At the revPBE level, fluorite-type niobium dihydride shows a volume per atom of 7.9 A^3/atom. As measured, NbH2 (Fm-3m) has a volume of 7.92 Å³/atom (diffraction).
According to r²SCAN, hexagonal close-packed zinc metal has a volume per atom of 14.2 A^3/atom. Experimentally, it has a volume of 15.21 Å³/atom (diffraction).
At the r²SCAN level, MgAgGe [P4/nmm, No. 129] shows a volume per atom of 18.9 A^3/atom.
At the PET-OMAD-S+D3(BJ) (machine-learned potential) level, zinc-blende BeSe [F-43m] shows a volume per atom of 16.3 A^3/atom.
At the r²SCAN level, VRuAs [Pnma] shows a volume per atom of 14.6 A^3/atom.
At the PET-OMAD-S (machine-learned potential) level, body-centered cubic molybdenum (at 5 GPa) shows a volume per atom of 15.0 A^3/atom. In the lab, Mo (Im-3m) at ambient pressure shows a volume of 15.58 Å³/atom (diffraction).
At the r2SCAN+rVV10 level, mercury oxide (HgO) [Cmcm, No. 63] shows a volume per atom of 16.6 A^3/atom. Experiment gives HgO (Imm2) a volume of 16.13 Å³/atom (diffraction).
According to PET-OMat-S (machine-learned potential), ScAlN2 [P-4m2, No. 115] has a volume per atom of 12.6 A^3/atom.
At the r²SCAN level, CuAgBr2 [P4/mmm, No. 123] shows a volume per atom of 21.9 A^3/atom.
According to GGA-PBE, TaNbAsP [Pmn21, No. 31] ((2+2) SL) has a volume per atom of 16.8 A^3/atom.
According to r2SCAN+rVV10, Cd2SbI [P41212, No. 92] has a volume per atom of 39.6 A^3/atom.
At the GGA-PBEsol level, LiCu2Si [Fm-3m, No. 225] shows a volume per atom of 11.5 A^3/atom. In experiments on it, the volume is 12.04 Å³/atom (diffraction).
According to r²SCAN, NaPrTiO4 [Pmc21, No. 26] has a volume per atom of 12.7 A^3/atom.
At the PET-OMat-S (machine-learned potential) level, TiAl3-type NbGa3 (biaxial ε_∥ = +0.75%, (001) plane) shows a volume per atom of 16.3 A^3/atom. Measurements on unstrained NbGa3 (I4/mmm) find a volume of 15.69 Å³/atom (diffraction).
According to GGA-PBEsol, rock-salt hafnium(IV) carbide [Fm-3m, No. 225] (+1.5% strain applied along the [001] axis) has a volume per atom of 12.3 A^3/atom.
At the r²SCAN level, Co2AsO6 [P312] shows a volume per atom of 9.2 A^3/atom.